crystal	space group	case	theory	remark	result
Mg4TeSe2S	P-4m2	As on Se's site	the study of a defect (r²SCAN+rVV10, along one configuration coordinate)	-	FWHM of the defect emission band at 300 K 0.40 eV; Huang–Rhys parameter S of the defect center 14.8
MoPt2Au2	P-3m1, no. 164	-	PBEsol+DMFT	-	largest persistent d-electron local moment in the paramagnet 0.172 Bohr magnetons; maximum instantaneous local moment of a d shell 1.782 Bohr magnetons; quasiparticle mass renormalisation 1.069
TaSn2SSe5	Cm, no. 8	neutral F interstitial, 27-atom cell, μi = μi(pure element)	rVV10	-	E_form -2.3 eV
Ca4Hf4O11	Pm, no. 6	-	HSE06 with spin–orbit coupling	-	relaxation-time-normalized electrical conductivity of the undoped crystal along its most conductive axis at 900 K 0.00056 ×10¹⁸ per Ω m s; σ/τ (no doping, second principal direction, T = 900 K) 0.00053 ×10¹⁸ per Ω m s; undoped electrical conductivity normalised by relaxation time τ (third principal axis, 900 K) 0.00019 ×10¹⁸ per Ω m s
InAs3	R-3m, no. 166	-	r²SCAN	-	In 5s electron count per atom (filled states) 1.2; barycentre of the filled part of the In 5s band referenced to the Fermi energy -5.20 eV; In 5p electron count per atom (filled states) 1.6; As 4s electron count per atom (filled states) 1.7; barycentre of the filled part of the As 4s band referenced to the Fermi energy -10.45 eV; As 4p electron count per atom (filled states) 3.3
C4HF3N2O	P2_1/c, no. 14	-	r²SCAN+rVV10	-	electric field gradient Vzz at H 2.45 ×10²¹ V/m²; H-site field-gradient asymmetry parameter 0.21; magnitude of CQ(H) 0.170 MHz; highest NQR transition frequency for H 0.136 MHz; electric field gradient Vzz at O -12.4 ×10²¹ V/m²; O-site field-gradient asymmetry parameter 0.81
Ba2Y2Sc6In4O3	I4mm, no. 107	-	r²SCAN	the magnetic order is undecided	largest local moment 0.15 Bohr magnetons; magnetization 0.03 T; Fermi-level spin polarization magnitude 11 %; ferromagnetic stabilization energy relative to the lowest competing magnetic order 1 meV per magnetic atom
NaSi	C2/c, no. 15	As dopant on a Si site, at (0.06, 0.2, 0.69), Wyckoff 8f	r²SCAN with HSE06 band edges	-	E_ZPL (hole capture, initial charge 0) 0.97 eV; relaxation energy for hole capture in charge state 0 0.84 eV; average phonon energy for hole capture in charge state 0 18 meV; lower-bound estimate of the Huang–Rhys parameter S for hole trapping in charge state 0 45.4; crossing-point barrier for nonradiative multiphonon hole capture by the center in charge state 0 0.00 eV
La3MgIr	P-1, no. 2	-	r²SCAN	metallic, and in good metals electrons carry most of the heat	bulk modulus divided by modulus of rigidity 2.54; longitudinal wave velocity 2.42 km s⁻¹; transverse sound velocity 1.23 km s⁻¹; Debye-averaged speed of sound 1.38 km s⁻¹; Debye temperature (ΘD) 130 K; minimum lattice contribution to the thermal conductivity 0.27 W/m·K
Li4TiSnO6	C2, no. 5	-	r²SCAN	-	electric field gradient Vzz at Ti 0.56 ×10²¹ V/m²; Ti-site field-gradient asymmetry parameter 0.81; magnitude of CQ(Ti) 3.37 MHz; highest NQR transition frequency for Ti 0.672 MHz; electric field gradient Vzz at Sn 2.30 ×10²¹ V/m²; Sn-site field-gradient asymmetry parameter 0.30
Sc2MnZnC	P4/mmm, no. 123	-	r²SCAN	-	Sc 3d partial density of states at the Fermi level per eV per Sc atom 0.72; Mn 3d partial density of states at the Fermi level per eV per Mn atom 0.49; Zn 3d partial density of states at the Fermi level per eV per Zn atom 0.016; C 2p partial density of states at the Fermi level per eV per C atom 0.082
NpCr2Si2C	P4/mmm	-	r²SCAN	-	Np 6d electron count per atom (filled states) 2.6; Np 5f electron count per atom (filled states) 4.1; barycentre of the filled part of the Np 5f band referenced to the Fermi energy -0.84 eV; Cr 3d electron count per atom (filled states) 5.1; barycentre of the filled part of the Cr 3d band referenced to the Fermi energy -2.57 eV; Si 3p electron count per atom (filled states) 2.7
Ba3P6O6N8	P-3, no. 147	-	HSE	-	theoretical smallest direct gap 6.11 eV; crystallographic density Dx 4.42 g/cm^3; ΔE vs. competing phases -57 meV atom⁻¹
CdZn2STe2	C222, no. 21	-	GGA-PBEsol	-	minimum optical phonon frequency ω_min at the Γ point (imaginary modes negative) 17.60 1/cm
Cu2CdGeTe3Se	Cm, no. 8	conduction-band electrons	r²SCAN with spin–orbit coupling	The undoped crystal's own electrons and holes change the coefficient by 10 μV/K or more up to 10¹⁹ per cm³ at 300 K, up to 10¹⁹ at 600 K and up to 10²⁰ at 900 K, and the second set's often at heavier doping and lower temperature too. Those values hang on the gap, and on giving electrons and holes the same relaxation time. r2SCAN usually makes a gap too narrow. HSE06 gives these bands a gap of 0.52 eV	peak thermoelectric power factor per relaxation time at 300 K for a thermopower magnitude of 100 μV/K or more 2.2 ×10¹⁰ W/(m K² s); peak thermoelectric power factor per relaxation time at 600 K for a thermopower magnitude of 100 μV/K or more 9.2 ×10¹⁰ W/(m K² s)
SrMgF4	Cmc2_1, no. 36	-	a hybrid's calculation of manganese's light (HSE06 ΔSCF on r²SCAN+U's structure, scaled to measurement)	-	photon energy of Mn(II) emission 2.007 eV
Ta2Al	I41/amd	-	r²SCAN	-	DOS near EF (about ±0.4 eV) 0.463 states/eV per atom
ScHf2InC	P4/mmm	-	r²SCAN	-	plasma frequency ωp 3.76 eV; √⟨v_F²⟩ 4.81 ×10⁵ m/s; ρλ 16.7 ×10⁻¹⁶ Ω m²; ωp,min 3.69 eV; ωp,max 3.91 eV; ρ0λ along the best axis 15.4 ×10⁻¹⁶ Ω m²
TbYCu2O4	P-3m1, no. 164	-	r²SCAN	4f levels left out	distance to the convex hull 23 meV atom⁻¹; crystallographic density Dx 5.90 g/cm^3
Na2W2O7	Cmc2_1, no. 36	-	r²SCAN	-	avg. Bader charge (Na) 0.90 e; avg. Bader charge (W) 3.13 e; avg. Bader charge (O) -1.15 e
BaAgAs	P6_3/mmc, no. 194	Ag-on-Ba antisite defect, at the chemical potential limit most favorable to the defect	r²SCAN+rVV10 with HSE06 band edges	-	formation energy (charge 0, Fermi level at VBM) 1.13 eV; formation energy (charge -1, Fermi level at VBM) 1.13 eV
PrCd	Pm-3m	(111) surface, ending in Pr over Cd	r²SCAN	-	WF 2.5 eV
LaCo2Zn5	Immm, no. 71	-	r²SCAN	-	magnitude of CQ(Co) 24.7 MHz; highest NQR transition frequency for Co 5.11 MHz
trigonal discandium carbide (0001) deposited on cubic boron arsenide (111)B	-	-	r²SCAN+rVV10	-	shortest distance across the interface 1.52 Å; interface dipole potential -0.393 eV